Computed values

triclinic SiS$_{2}$ (P-1, no. 2); the learned potential PET-MAD, at its own relaxed structure and not DFT's; volume after relaxation with a machine learning potential: 26.69 Å^3/atom; ML-potential energy of formation for structures optimised with the same potential: -0.731 eV per atom; formation energy with respect to competing phases, with relaxations and energies from the same ML interatomic potential: 28 meV per atom [expt.: SiS2 (I-42d): volume 21.34 Å³/atom (diffraction); SiS2 (Ibam): formation enthalpy -250 kJ/mol (298 K, thermochemical tables)]